{"compound": "BaCuLaS3", "space_group": "Pnma", "method": "r²SCAN", "mean Bader charge (Ba) [e]": 1.45, "mean Bader charge (La) [e]": 1.92, "mean Bader charge (Cu) [e]": 0.43, "mean Bader charge (S) [e]": -1.27}
{"compound": "BPt3", "space_group": "Imm2", "method": "r²SCAN", "interband ε2 (3 eV)": 10, "interband ε2 (5 eV)": 7.5}
{"compound": "C4Ti3Zr", "space_group": "Cmmm", "method": "r²SCAN", "net magnetic moment [μB/atom]": 0.00}
{"compound": "V3Sb(PO4)4", "space_group": "Pm", "method": "r2SCAN+U", "hole mass (along a) [m_e]": 4.7, "hole mass (along b) [m_e]": 16}
{"compound": "LaAu10Bi", "space_group": "Pmmm", "method": "r²SCAN", "field gradient Vzz (La) [×10²¹ V/m²]": 9.85, "field gradient's asymmetry (La)": 0.14, "quadrupole coupling size (La) [MHz]": 49.1, "highest NQR line (La) [MHz]": 10.5, "field gradient Vzz (Bi) [×10²¹ V/m²]": -25.1, "field gradient's asymmetry (Bi)": 0.10}
{"compound": "SrYAgSe3", "space_group": "Cmcm", "method": "r2SCAN+rVV10", "hole mass (along a) [m_e]": 0.64, "hole mass (along c) [m_e]": 0.70, "hole mass (along b) [m_e]": 1.4}
{"compound": "Ag3AuCa4", "space_group": "Pmm2", "method": "r²SCAN", "interband ε2 (3 eV)": 3.5, "interband ε2 (5 eV)": 3.3}
{"compound": "Ba5Mg18Si13(11-20) surface", "space_group": "P-62m", "system": "Mg-terminated, with 2 Si and 2 Mg beneath", "method": "r²SCAN", "work function [eV]": 3.46}
{"compound": "PS6Y3", "space_group": "Cmc2_1", "method": "r2SCAN shifted to the HSE06 gap", "calculated onset above band gap [eV]": 0.21, "onset of direct absorption at 10 per μm [eV]": 3.11, "direct absorption at 589 nm [per μm]": 0.00, "efficiency of an ideal solar cell 0.5 μm thick by direct absorption [%]": 8.9}
{"compound": "sphalerite zinc selenide", "system": "vacant Zn site (Va_Zn)", "method": "HSE", "remark": "further charges may be stable", "transition level above valence band (+2/0) [eV]": 0.39, "transition level below conduction band (+2/0) [eV]": 2.03, "transition level above valence band (0/-1) [eV]": 0.64, "transition level below conduction band (0/-1) [eV]": 1.78, "transition level above valence band (-1/-2) [eV]": 0.72, "transition level below conduction band (-1/-2) [eV]": 1.69}
{"compound": "As2Se2S", "space_group": "C2/m", "method": "r2SCAN+rVV10", "hole mass (at 25° from a) [m_e]": 0.50, "hole mass (along b) [m_e]": 0.77, "hole mass (at 25° from the normal to the ab plane) [m_e]": 1.5}
{"compound": "BeCd3S4", "space_group": "P-43m", "system": "S-on-Cd antisite (S_Cd), at the allowed chemical potentials that minimize its formation energy", "method": "r2SCAN with HSE06 band edges", "remark": "further charges may be stable", "formation energy with Fermi level at valence band top (charge -2) [eV]": 5.64}
{"compound": "4H-zinc sulfide", "method": "r²SCAN", "largest shear thickness coupling k2 [%]": 0.5, "largest clamped film e31f [C/m²]": 0.16, "largest harvesting figure [GPa]": 0.3}
{"compound": "Sr2Au4Ge3As", "space_group": "P-4m2", "method": "r²SCAN", "interband ε2 (0.5 eV)": 79, "interband ε2 (0.75 eV)": 53, "interband ε2 (1 eV)": 37, "interband ε2 (1.25 eV)": 22, "interband ε2 (1.5 eV)": 16, "interband ε2 (2 eV)": 12}
{"compound": "rock-salt BaSe", "space_group": "Fm-3m", "expt.": "band gap = 3.58 eV", "method": "GW (G0W0@r2SCAN)", "calculated band gap [eV]": 3.30}
{"compound": "Cl5Gd2", "space_group": "P2_1/m", "method": "r2SCAN+rVV10", "magnetisation [T]": 1.01}
{"compound": "InSSb", "space_group": "Cm", "system": "positive charge carriers (holes)", "method": "r2SCAN + SOC", "remark": "The undoped crystal's own electrons and holes change the coefficient by 10 μV/K or more up to 10¹⁸ per cm³ at 900 K, and the second set's often at heavier doping and lower temperature too. Those values hang on the gap, and on giving electrons and holes the same relaxation time. r2SCAN usually makes a gap too narrow. HSE06 gives these bands a gap of 1.22 eV", "Seebeck coefficient at 600 K (doping 1e+18 per cm³) [μV/K]": 583, "Seebeck coefficient at 600 K (doping 1e+19 per cm³) [μV/K]": 385, "Seebeck coefficient at 600 K (doping 1e+20 per cm³) [μV/K]": 192, "Seebeck coefficient at 600 K (doping 1e+21 per cm³) [μV/K]": 61}
{"compound": "zinc-blende CdTe", "space_group": "F-43m", "system": "Cl on Te's site next to interstitial H", "method": "HSE", "transition level above valence band (+2/0) [eV]": 0.61, "transition level below conduction band (+2/0) [eV]": 0.91}
{"compound": "GeNiRuSi(100) surface", "space_group": "P2_1", "system": "13.9 Å thick", "method": "r²SCAN", "work function [eV]": 4.28}
{"compound": "TlMnF3", "space_group": "Pm-3m", "system": "-2% uniaxial strain along [001]", "method": "HSE", "calculated band gap [eV]": 4.16}
{"compound": "Ca3P4Pt2", "space_group": "C2/m", "method": "r²SCAN", "volume [Å³/atom]": 19.4}
{"compound": "As7Ga8Sb", "space_group": "F-43m", "system": "interstitial H atom (H_i), at the allowed chemical potentials that minimize its formation energy", "method": "r2SCAN with HSE06 band edges", "formation energy with Fermi level at valence band top (charge +1) [eV]": 1.55, "formation energy with Fermi level at valence band top (charge -1) [eV]": 2.84}
{"compound": "K3GaF6", "space_group": "R-3", "method": "HSE", "calculated least direct gap [eV]": 8.55, "calculated band gap with spin-orbit coupling [eV]": 8.45}
{"compound": "RuxFe1−xAl6 (x = 0.75)", "space_group": "Cmcm", "system": "random substitutional alloy", "method": "r²SCAN", "formation energy [eV/atom]": -0.29}